| compound | space group | system | functional | remark | result | experimental value |
|---|---|---|---|---|---|---|
| PdTeSe | #14 | - | rVV10 | - | average DOS within approximately ±0.4 eV of the Fermi level 0.585 states/eV per atom | - |
| AgInTe2O8 | C2/m | +1.5% biaxial strain in the (001) plane | r2SCAN+SOC | - | average volume per atom 16 A^3/atom | - |
| bismuth monotelluride | #166 | - | r2SCAN+rVV10 | - | ΔH<sub>f</sub> 0.0 eV atom⁻¹ | BiTe (P-3m1): formation enthalpy = -0.1762 eV/atom (298 K, EMF of concentration cells) |
| TiVO<sub>4</sub> | #51 | (001) facet, 9.4 Å film | LDA | - | electron work function 4.7 eV | - |
| K<sub>4</sub>RuO<sub>4</sub> | #87 | - | r2SCAN shifted to the HSE06 gap | - | index of refraction at 589 nm for light polarized perpendicular to the c-axis 2.17; index of refraction along c at a wavelength of 589 nm 1.80 | - |
| Cu2WSe4 | I-42m | temperature: 300 | derived from AMSET without the carriers' screening of phonons (r2SCAN's bands fitted to HSE06's, with spin-orbit coupling), and from the phonons' Boltzmann equation (r2SCAN+rVV10) | - | peak p-type ZT at 600 K with the lattice thermal conductivity scaled from 300 K 0.6 | - |
| In<sub>5</sub>P<sub>2</sub>As<sub>2</sub>Sb | #119 | - | PET-OMAD-S (machine-learned potential) | - | K<sub>0</sub> 55 GPa | - |
| LaOBr(001) [P4/nmm] on top of WC(10-10) [P-6m2] | - | - | r2SCAN+rVV10 | this method missed its lab check | out-of-plane static dielectric constant of the film 11.1 | - |
| Ni<sub>5</sub>Zn<sub>4</sub> | #139 | - | r2SCAN | - | ε<sub>2</sub>^inter(3 eV) 10; ε<sub>2</sub>^inter(5 eV) 7.6 | - |
| iron trigallide | #136 | +0.75% uniaxial strain along [100] | r2SCAN | - | effective mass of electrons 0.96 mₑ | - |
| Sr<sub>2</sub>AgAuAsPO<sub>8</sub> | #38 | - | mBEEF | - | ΔH<sub>f</sub> -2.1 eV atom⁻¹ | - |
| ScTi<sub>2</sub>Al<sub>5</sub> | #139 | - | r2SCAN | - | modulus of rigidity 81 GPa; modulus of elasticity 193 GPa | - |